Measured properties

CdTe (F-43m, Z = 4) | lab-measured | volume of the unit cell 272.2 Å³, or 34.03 Å³ per atom
Ba2ZnB2O6 (Pca21, Z = 8, diffraction) | lab-measured | volume of the unit cell 1331 Å³, or 15.12 Å³ per atom
Sr2MnO2Cl2 (I4/mmm, 14 atoms per cell, 295 K, synchrotron powder XRD) | lab-measured | volume of the unit cell 251.6 Å³, or 17.97 Å³ per atom
Pb (P63/mmc, 2 atoms per cell, diffraction) | lab-measured | volume of the unit cell 58.63 Å³, or 29.31 Å³ per atom
LiCoO2 (HT-LCO, layered, R-3m, hexagonal axes, 12 atoms per cell) | lab-measured | volume of the unit cell 96.69 Å³, or 8.06 Å³ per atom
SBr (Aea2, Z = 8, diffraction) | lab-measured | volume of the unit cell 480.3 Å³, or 30.02 Å³ per atom
Ba3Te4O11 (P-1, 36 atoms per cell, diffraction) | lab-measured | volume of the unit cell 656.4 Å³, or 18.23 Å³ per atom
Li2S (C1 (fluorite or antifluorite type), Fm-3m, 12 atoms per cell) | lab-measured | volume of the unit cell 185.6 Å³, or 15.47 Å³ per atom
HoMg (Pm-3m, Z = 1, diffraction) | lab-measured | volume of the unit cell 53.07 Å³, or 26.54 Å³ per atom
Cd(OH)2 (CdI2 type, P-3m1, 5 atoms per cell) | lab-measured | volume of the unit cell 49.37 Å³, or 9.87 Å³ per atom
Sr2MnGaO5 (Ima2, Z = 4, diffraction) | lab-measured | volume of the unit cell 484.6 Å³, or 13.46 Å³ per atom
Er3CrS6 (Pnnm, 40 atoms per cell, 293 K, diffraction) | lab-measured | volume of the unit cell 779.1 Å³, or 19.48 Å³ per atom
KFeO2 (Pbca, Z = 16, 320 K, neutron powder diffraction) | lab-measured | volume of the unit cell 1005 Å³, or 15.71 Å³ per atom
C (diamond structure, Fd-3m, 8 atoms per cell, normal conditions) | lab-measured | volume of the unit cell 45.38 Å³, or 5.67 Å³ per atom
CaF2 (fluorite type, Fm-3m, Z = 4) | lab-measured | volume of the unit cell 163 Å³, or 13.59 Å³ per atom
Sr2InSbO6 (cubic, Fm-3m, Z = 4) | lab-measured | volume of the unit cell 531 Å³, or 13.28 Å³ per atom
Sr3NiIrO6 (R-3c, hexagonal axes, Z = 6, powder X-ray diffraction) | lab-measured | volume of the unit cell 897.4 Å³, or 13.60 Å³ per atom
Sm3InS6 (Pnnm, 40 atoms per cell, diffraction) | lab-measured | volume of the unit cell 878.1 Å³, or 21.95 Å³ per atom
NaAlH4 (tetragonal, I41/a, 24 atoms per cell, powder, 8 K, neutron diffraction) | lab-measured | volume of the unit cell 276.5 Å³, or 11.52 Å³ per atom
C6H8O4S (P212121, Z = 4, 293 K, diffraction) | lab-measured | volume of the unit cell 725.8 Å³, or 9.55 Å³ per atom
NbCu3Te4 (P-43m, 8 atoms per cell, powder) | lab-measured | volume of the unit cell 207.8 Å³, or 25.97 Å³ per atom
Mg5TiAl14HO28 (P-3m1, 98 atoms per cell, diffraction) | lab-measured | volume of the unit cell 906 Å³, or 9.25 Å³ per atom
VCo3 (P6/mmm, Z = 6, diffraction) | lab-measured | volume of the unit cell 269.1 Å³, or 11.21 Å³ per atom
Ti6O (P-31c, 14 atoms per cell, diffraction) | lab-measured | volume of the unit cell 216.9 Å³, or 15.49 Å³ per atom
RuSi (P213, Z = 4, powder) | lab-measured | volume of the unit cell 103.9 Å³, or 12.98 Å³ per atom
K3Ag3As2 (R-3m, hexagonal axes, 24 atoms per cell, diffraction) | lab-measured | volume of the unit cell 663.4 Å³, or 27.64 Å³ per atom
OsSi2 (Cmce, Z = 16) | lab-measured | volume of the unit cell 677.5 Å³, or 14.11 Å³ per atom
FePSe3 (trigonal layered MPX3, R-3, hexagonal axes, Z = 6, 300 K, hexagonal setting, powder XRD) | lab-measured | volume of the unit cell 672 Å³, or 22.40 Å³ per atom
P2O5 (M-P2O5 (molecular lattice, P4O10 molecules), R3c, hexagonal axes, 84 atoms per cell, single crystal, X-ray diffraction) | lab-measured | volume of the unit cell 1224 Å³, or 14.58 Å³ per atom
MnCu2Sn (Fm-3m, Z = 4, diffraction) | lab-measured | volume of the unit cell 233.7 Å³, or 14.61 Å³ per atom
C12H14Cl4N4O2Pt (P-1, 37 atoms per cell, 173 K, diffraction) | lab-measured | volume of the unit cell 416.2 Å³, or 11.25 Å³ per atom
C6H10ONCl (C2/c, 152 atoms per cell, 293 K, diffraction) | lab-measured | volume of the unit cell 1489 Å³, or 9.79 Å³ per atom